Compound	Symmetry	Case	experiment	Theory	Remark	Result
Cu2CoO4	Fd-3m	-	-	HSEsol	-	calculated band gap 1.0 eV
CsRbTlSb	#44	-	-	r2SCAN+rVV10	-	quadrupole coupling size (Rb) 4.99 MHz; highest NQR line (Rb) 2.56 MHz; field gradient Vzz (Tl) 56.3 ×10²¹ V/m²; field gradient's asymmetry (Tl) 0.12; field gradient Vzz (Sb) 0.53 ×10²¹ V/m²; field gradient's asymmetry (Sb) 0.75
TaPt2	#63	-0.75% strain applied along the [100] axis	-	HSE06	-	lowest optical phonon at the zone centre (negative if imaginary) -31.19 cm⁻¹
beta-Y2Si2O7	C2/m	-	-	r2SCAN	-	electron effective mass 0.57 m_e
Li4InAsO6	#5	O vacancy (V_{O}), crystallographic site 4c, frac. coords. [0.22, 0.15, 0.28]	-	r2SCAN with HSE06 band edges	further charges may be stable	emission width at 300 K (hole capture at charge 0) 0.72 eV
β-magnesium molybdate	-	-	optical gap 4.97 eV (the energy at which the edge's Urbach tails converge, from 100 to 500 K, by optical absorption, on a single crystal)	HSE06	-	calculated band gap 5.2 eV
SrMg2Ir4Si4	I-42m	at 5 GPa	-	MACE-MPA-0 (machine-learned potential)	-	volume 18 Å³/atom
CsMo2O3(PO4)2	#14	-	-	r2SCAN+U	-	hole mass (along b) 5.6 m_e
BiAsSe	#62	-	-	r2SCAN+rVV10	-	rms displacement along one axis at 0 K (Bi) 0.037 Å; rms displacement along one axis at 0 K (As) 0.045 Å; rms displacement along one axis at 0 K (Se) 0.045 Å
CsUVCl6	#149	-	-	r2SCAN+U+rVV10 shifted to the HSE06 gap	-	refractive index at long wavelengths 1.66; electronic permittivity 2.76; refractive index at 589 nm 1.69; birefringence at long wavelengths 0.029; birefringence at 589 nm 0.038; Abbe number 23
AgScTe2	#10	-	-	r2SCAN+rVV10	-	gap slope with pressure -67.1 meV/GPa; calculated gap slope with log volume 3.05 eV; calculated least direct gap slope with log volume 1.95 eV; hydrostatic bulk modulus 45.5 GPa
TaPt5	#12	-3% isotropic strain within the (001) plane	-	r2SCAN	-	lattice constant a 8.719 Å; lattice constant b 3.781 Å; lattice constant c 5.812 Å; density 21.06 g/cm³; mean distance to the nearest neighbour 2.707 Å; shortest distance from Pt to its first shell of neighbours 2.695 Å
AgSc2Se4	#227	-	-	r2SCAN+rVV10	-	formation energy -1.4 eV/atom
TaCuSi2	#129	-	-	PET-OMat-S (machine-learned potential)	without LO-TO splitting	highest zone-center phonon 358 cm-1
CaTlO6Br	P312	on the lattice of CaTlO6I	-	r2SCAN	doubtful	static dielectric constant 17
CsKCdSn	#38	neutral Cd-on-Sn antisite (Cd_{Sn}) (site 2 of 2), periodic cell with 32 atoms	-	r2SCAN	-	mean outward shift of the defect site's first shell of neighbours -0.020 Å; largest shift of a host atom 0.345 Å